{"formula": "Sc5HfIr6", "sg": "#71", "xc": "r2SCAN", "remark": "elastically unstable", "elastic modulus c11 [GPa]": 299, "elastic modulus c12 [GPa]": 138, "elastic modulus c13 [GPa]": 119, "elastic modulus c22 [GPa]": 279, "elastic modulus c23 [GPa]": 138, "elastic modulus c33 [GPa]": 298}
{"formula": "TlSr2NbO6", "sg": "P21/c", "xc": "r2SCAN", "hole effective mass at 2° from the a axis [m_0]": 1.7, "b-axis hole mass m_h,b [m_0]": 1.8, "valence-band hole effective mass at an angle of 2° to the reciprocal axis c* [m_0]": 3.5}
{"formula": "YMg2Au", "sg": "#216", "xc": "r2SCAN", "D(E_F) with spin-orbit interaction [per eV per atom]": 0.46}
{"formula": "Ga2Se5", "sg": "#87", "xc": "r2SCAN+rVV10 shifted to the HSE06 gap", "calculated offset of the absorption onset above the band gap [eV]": 0.07, "direct absorption edge (α = 10 μm⁻¹) [eV]": 2.68, "direct optical absorption coefficient α at λ = 589 nm [per μm]": 0.00, "η_max of an ideal 0.5 μm thick solar cell (direct transitions only) [%]": 14.5}
{"formula": "VMo5", "sg": "#65", "xc": "r2SCAN", "electronic density of states at the Fermi level N(E_F) [per eV per atom]": 0.49}
{"formula": "Li4AlCrO6", "sg": "#5", "xc": "r2SCAN+U", "density of states effective mass for electrons [m_0]": 7.6, "effective density of states at the conduction band edge at 300 K [cm^-3]": 5.3e+20, "gap to the next-higher conduction band in the same spin channel [eV]": 0.05, "energy separation to the opposite-spin conduction band minimum [eV]": 1.00, "hole mass [m_0]": 3.2, "hole DOS mass m_dh [m_0]": 3.0}
{"formula": "Ca2Au6Al3", "sg": "#167", "xc": "r2SCAN", "plasma frequency [eV]": 3.54, "RMS Fermi velocity [×10⁵ m/s]": 5.23, "ρλ [×10⁻¹⁶ Ω m²]": 22.4, "minimum unscreened plasma frequency [eV]": 3.54, "ω_p,max [eV]": 3.55, "ρλ along the most favorable axis [×10⁻¹⁶ Ω m²]": 22.2}
{"formula": "Sc6CO2N2", "sg": "#12", "xc": "r2SCAN", "E_f [eV per atom]": -2.20}
{"formula": "Ti3V2As3", "sg": "P63/mcm", "xc": "r2SCAN", "magnetic Curie temperature [K]": 53, "molecular-field ordering temperature [K]": 62, "Curie-Weiss temperature θ_CW [K]": 62, "bandwidth of the spin-wave dispersion [meV]": 282}
{"formula": "monoclinic chromous sulfide", "xc": "rev-vdW-DF2", "remark": "in its own antiferromagnetic order", "net magnetic moment μ [μB per atom]": 0.00}
{"formula": "InGa3N4", "sg": "P-43m", "xc": "DD-RSH-CAM", "calculated E_g (DD-RSH-CAM) [eV]": 2.41, "experiment": "In0.25Ga0.75N (alloy, wurtzite, P63mc): band gap 2.71 eV (film, spectroscopic ellipsometry)"}
{"formula": "RbAgUS3 (010) surface", "sg": "#63", "case": "top layer Rb, then 2 S", "xc": "r2SCAN+rVV10", "local magnetic moment of the topmost U atoms [Bohr magnetons]": 1.92}
{"formula": "MnPtF6", "sg": "R-3", "case": "at 300 K", "xc": "r2SCAN+U", "heat-carrier mean free path (median) [nm]": 22, "thermal-conductivity-weighted median phonon group velocity [km/s]": 2.6, "median heat-carrier lifetime [ps]": 8.3}
{"formula": "Al4S4TeSe", "sg": "Cm", "xc": "SCAN+rVV10", "remark": "doubtful: it includes the strain energy of another functional's geometry", "E_f [eV per atom]": -1.05}
{"formula": "Hf2ZrCo2Si3", "sg": "#63", "case": "neutral Vac_Si center (next to 3 Co, 4 Hf, 1 Si and 1 Zr), simulation box of 48 atoms", "xc": "SG4", "near-Fermi-level density of states (DOS, window half-width ≈ 0.4 eV) [states/eV per atom]": 0.755}
{"formula": "K2MgI2Br2", "sg": "#12", "xc": "r2SCAN+rVV10", "EFG V_zz (Br) [×10²¹ V/m²]": 14.9, "asymmetry parameter η of the Br EFG tensor": 0.25, "absolute value of the nuclear quadrupole coupling constant of bromine [MHz]": 111, "max. NQR freq. (Br) [MHz]": 56.0}